Calculated properties

ThRhP [P63/mmc] by r2SCAN → reflectance at a wavelength of 450 nm 55 %, reflectance at a wavelength of 550 nm 44 %, reflectance at a wavelength of 633 nm 39 %, reflectance at a wavelength of 650 nm 39 %
LaFe12O19 [P6_3/mmc] by r2SCAN+U → opposite-spin valence band edge below the VBM 1.18 eV, opposite-spin conduction band edge above the CBM 0.53 eV
monoclinic Bi4Ti3O12, Pb_Bi, 2a site at (0.45, 0.25, 0.74) by r2SCAN with HSE06 band edges → transition level ε(+1/-1) measured from the VBM 1.08 eV, transition level ε(+1/-1) measured down from the CBM 2.75 eV
PdGeS3 [C2/m], Ge–Pd antisite pair, charge: 0 by r2SCAN+rVV10 → energy required to interchange two atoms on nearby lattice sites 2.84 eV
La2CuFeO6 [R-3] by r2SCAN+U → me* 1.40 mₑ
titanium aluminum carbide 312/gallium nitride (10-10) by r2SCAN with HSE06 band edges (remark: this method failed its lab check) → electron Schottky barrier 0.71 eV, hole Schottky barrier 2.44 eV
Sr2Cu2GaAlO7 [Ima2] by r2SCAN+U → aluminum electric field gradient (Vzz) -2.72 ×10²¹ V/m², asymmetry parameter of the electric field gradient at Al 0.11, size of the Al NMR quadrupolar coupling CQ 9.65 MHz, highest ν_NQR(Al) 2.89 MHz
NaCaAsO4 [Cmcm] by r2SCAN → modulus of elasticity in shear 39 GPa, E 101 GPa
LaLuMn2Al6 [Fm-3m] by PBEsol+DMFT → maximum PM-phase persistent d-shell moment 0.217 Bohr magnetons, max. d-shell μ_inst 1.814 Bohr magnetons, quasiparticle mass enhancement 1/Z 1.209
gold (111) on top of tin tungstate (010) by r2SCAN+rVV10 (remark: this method failed a lab check: work of separation) → interfacial work of separation 0.718 J m⁻²
MnAlTe4 [P2/m] by r2SCAN+rVV10 → free-carrier plasma frequency 2.69 eV, Fermi-surface rms average of vF 4.29 ×10⁵ m/s, ρλ 31.0 ×10⁻¹⁶ Ω m², ħω_p,min 1.66 eV, Drude plasma energy (maximum over directions) 3.72 eV, product of resistivity and electron mean free path along the most favourable axis 16.8 ×10⁻¹⁶ Ω m²
wurtzite CdTe [P6_3mc], +3% biaxial strain parallel to (11-20) by HSE06 → a-axis lattice constant 4.713 angstrom, lattice constant c 7.826 angstrom, D_calc 5.451 g/cm³, avg. NN distance rNN 2.862 angstrom, smallest first-neighbour distance of cadmium 2.862 angstrom, largest Cd–ligand distance in the first coordination shell 2.897 angstrom [experiment: unstrained CdTe (hexagonal, P63mc): a = 4.57, c = 7.47 Å; unstrained CdTe (wurtzite, P63mc): density = 5.9 g/cm³ (300 K)]
Be3Ir on amorphous SiO2 by r2SCAN with HSE06 band edges (remark: a learned potential made the glass; doubtful) → hole Schottky barrier 5.491 eV
CaPt2AlSn [P4/nmm] by r2SCAN → modulus of elasticity in shear 19.9 GPa, E 56.1 GPa, transverse contraction ratio 0.41, D_calc 9.45 g/cm³, bulk modulus of elasticity 92.8 GPa, universal anisotropy index (5G_V/GR + KV/KR − 6) 1.9
pyrite-type OsS2 by HSE06 → calculated minimum direct energy gap 1.15 eV, calculated Eg^SOC 0.67 eV, calculated min. direct gap (incl. SOC) 0.75 eV [experiment: optical gap = 2.0 eV (298 K)]
BiSnBS4 [P2_1], Be_B by HSE06 → transition level ε(+1/-1) measured from the VBM 0.50 eV, transition level ε(+1/-1) measured down from the CBM 1.56 eV
Sc2VN3 [P6_3/mmc] by r2SCAN → formation energy per atom -1.84 eV atom⁻¹
Mg6ZrO8 [Fm-3m], Cl on O's site, site 24e at 0.24 0 0, in the growth that favours it most by r2SCAN with HSE06 band edges (remark: further charges may be stable; The perfect crystal gains by a distortion that a defect or a carrier set off in another calculation, so it is probably unstable at 0 K, and these numbers are for the undistorted form) → formation energy ΔEf with the Fermi level at the center of the bandgap 0.28 eV
Y2CrO6 [Pnma] by r2SCAN → D_calc 4.51 g/cm³, formation energy with respect to competing phases -35 meV/atom, atomisation energy per atom 6.23 eV atom⁻¹
Al2B3N4As [Imm2] by PBEsol → formation energy per atom -0.68 eV atom⁻¹
Sr2GaMoO6 [P2_1/c] by r2SCAN+U → Curie point Tc 27 K, magnetic ordering temperature in the mean-field approximation 35 K, Curie–Weiss θ 35 K, total magnon bandwidth W_mag 36 meV, spin-wave stiffness coefficient 88 meV Å², exchange constant A 0.29 pJ/m
non-crystalline Zr16.67Si16.67O66.67, Nb_Zr, site-averaged, EF at the VBM, relative to bcc Nb and ω-Zr by r2SCAN (remark: the same calculation in HSE06 failed its lab check; a learned potential made the glass) → formation energy E^f[X^q] at q = +1 0.09 eV, formation energy E^f[X^q] at q = 0 3.12 eV, formation energy E^f[X^q] at q = -1 6.92 eV
TiV5Mn4(1 0 1) surface [P4/mmm], film thickness 11.2 Å by PET-OMat-S (machine-learned potential) → surface energy γ 2.92 J m⁻²
Y5Se4S [I4/mmm] by r2SCAN → electron occupation of the 4d subshell per yttrium atom 2.2, electron occupation of the 4p subshell per selenium atom 4.6, mean energy of the filled selenium 4p states measured from the Fermi level -5.22 eV, electron occupation of the 3p subshell per sulfur atom 4.6, mean energy of the filled sulfur 3p states measured from the Fermi level -5.62 eV
TiAlSi [Cmcm] by r2SCAN → reflectance at a wavelength of 450 nm 51 %, reflectance at a wavelength of 550 nm 51 %, reflectance at a wavelength of 633 nm 50 %, reflectance at a wavelength of 650 nm 50 %
Ba2LaNbO6 [R-3] by PBEsol → volume per atom 15.8 Å^3/atom [experiment: Ba2LaNbO6 (C2/m): volume = 15.61 Å³/atom (300 K, diffraction)]
monoclinic ZrO2 [P21/c], Zr vacancy by PBE0 (remark: the host may rearrange around v_Zr(-1); v_Zr can rearrange into a lower defect) → transition level ε(-1/-4) measured from the VBM 2.41 eV
La3Au4Ga2 [C2/m] by r2SCAN → 5d-projected local density of states at the Fermi level per eV per lanthanum atom 0.86, 4f-projected local density of states at the Fermi level per eV per lanthanum atom 0.15, 5d-projected local density of states at the Fermi level per eV per gold atom 0.084, 4s-projected local density of states at the Fermi level per eV per gallium atom 0.043, 4p-projected local density of states at the Fermi level per eV per gallium atom 1.01
Ge-I, (In_Ge–V_Ge) defect complex by r2SCAN → lowest obtained energy ΔE_min at 4.71 Å defect spacing and charge -1, measured from the closest-pair configuration 1.40 eV, lowest obtained energy ΔE_min at 5.68 Å defect spacing and charge -1, measured from the closest-pair configuration 1.38 eV
Hf2N2Se [P-3m1] by r2SCAN shifted to the HSE06 gap → n⊥c (λ = 589 nm) 2.97, refractive index at 589 nm for light polarized along c 3.08
In0.4375Al0.5Ga0.0625P/gallium arsenide heterojunction, pseudomorphic on GaAs(110) by HSE06 with spin–orbit coupling → valence band offset Ev(In0.4375Al0.5Ga0.0625P) − Ev(GaAs) -0.764 eV, calculated energy gap of In0.4375Al0.5Ga0.0625P 2.187 eV, calculated energy gap of GaAs 1.304 eV
HgCdSBr [Cmmm], cell and ions relaxed in r2SCAN+rVV10 by mTASK → calculated band gap 0.00 eV [experiment: HgCdSBr (orthorhombic): band gap = 2.41 eV]